DFT results

At the HSE06@PBE level, AgHF2 (R-3m) (on the lattice of NaHF2) shows a theoretical min. direct gap of 3.284 eV.
According to GW (G0W0 from PBE), GeZr2O6 (C2) has a theoretical min. direct gap of 6.578 eV.
According to rev-vdW-DF2, GeBiSbSe4 (R3m) has a theoretical min. direct gap of 0.422 eV.
According to HSE06 hybrid DFT, the (010) surface plane of ZnCd2Hg3S3Te3 (Cm) (6.5 Å film) has a theoretical min. direct gap of 1.797 eV.
At the HSE06@PBE level, Y2SSe2 (P-6m2) (+2% biaxial strain in the (0001) plane, other dimensions held) shows a theoretical min. direct gap of 2.586 eV.
At the HSE06@PBE level, Cs2AgYBr6 (Fm-3m) shows a theoretical min. direct gap of 4.938 eV.
When SiC (3C, F-43m) at ambient pressure is measured, the smallest direct gap is 6.0 eV (298 K). At the DFT (PBEsol) level, 2H-SiC (P63mc) (at 4 GPa) shows a theoretical min. direct gap of 3.892 eV.
According to DFT (PBEsol), Zn2STe (P-4m2) (+3% biaxial strain in the (001) plane) has a theoretical min. direct gap of 0.936 eV.
Experimentally, unstrained NaRhO2 (R-3m) has a band gap of 1.8 eV (298 K, UV-vis diffuse reflectance). According to HSE06@PBE, O3-NaRhO2 (-4.5% biaxial strain in the (0001) plane) has a theoretical min. direct gap of 3.310 eV.
At the SCAN level, the (100) surface plane of Ga2AlAsSb2 (Imm2) (4.3 Å film) shows a theoretical min. direct gap of 0.915 eV.
In experiments on GaAs (F-43m), the band gap is 1.4 eV (cubic, 298 K). According to LAK, ZB gallium(III) arsenide has a theoretical min. direct gap of 1.011 eV.
At the HSE06@PBE level, Al7P3As4 (C2) shows a theoretical min. direct gap of 2.380 eV.
In the lab, unstrained MgO (Fm-3m) shows a band gap of 7.8 eV. At the DFT (PBEsol) level, magnesia (Fm-3m) (+1.6% uniaxial strain along [001]) shows a theoretical min. direct gap of 4.538 eV.
At the HSE06 hybrid DFT level, the (11-20) surface plane of bismuth antimonide (R3m) (6.7 Å film) (remark: doubtful: the step to a band edge, which was taken from another method's bands, may not hold here) shows a theoretical min. direct gap of 0.587 eV.
At the rev-vdW-DF2 level, ScBN2 (Pna21) shows a theoretical min. direct gap of 1.882 eV.
Experimentally, unstrained ZnO (zinc blende, F-43m) has a band gap of 3.27 eV. According to GW (G0W0 from PBE), zinc-blende ZnO (-1% biaxial strain in the (001) plane) has a theoretical min. direct gap of 1.801 eV.
According to HSE06@PBE, YLuO3 (R32) (+2% biaxial strain in the (11-20) plane) has a theoretical min. direct gap of 6.128 eV.
At the HSE06@PBE level, LiCaHfNbO6 (F-43m) shows a theoretical min. direct gap of 4.463 eV.
According to r2SCAN meta-GGA, lithium metaaluminate (P41212) has a theoretical min. direct gap of 5.498 eV.
In experiments on SrO (NaCl type, Fm-3m) at ambient pressure, the smallest direct gap is 5.79 eV (single crystal, 2 K, direct gap at X point). At the GW (G0W0 from PBE) level, rock-salt strontia (at 12 GPa) shows a theoretical min. direct gap of 4.873 eV.
Experiment gives unstrained KTaO3 (Pm-3m) a smallest direct gap of 4.35 eV (single crystal, spectroscopic ellipsometry). At the SCAN level, KTaO3 (Pm-3m) (-1.2% biaxial strain in the (001) plane) shows a theoretical min. direct gap of 3.241 eV.
Measurements on InN (P63mc) at ambient pressure find a band gap of 0.7 eV (300 K, direct). According to DFT-LDA, wurtzite indium(III) nitride (at 15 GPa) (remark: doubtful: the gap is so narrow that the bands may be crossed or inverted) has a theoretical min. direct gap of 0.058 eV.
Experiment gives ZnTe (F-43m) at ambient pressure a band gap of 2.2 eV (approximate). At the HSE06@PBE level, zinc-blende ZnTe (at 4 GPa) shows a theoretical min. direct gap of 2.583 eV.
At the DFT (PBEsol) level, half-Heusler ScNiSb shows a theoretical min. direct gap of 1.307 eV.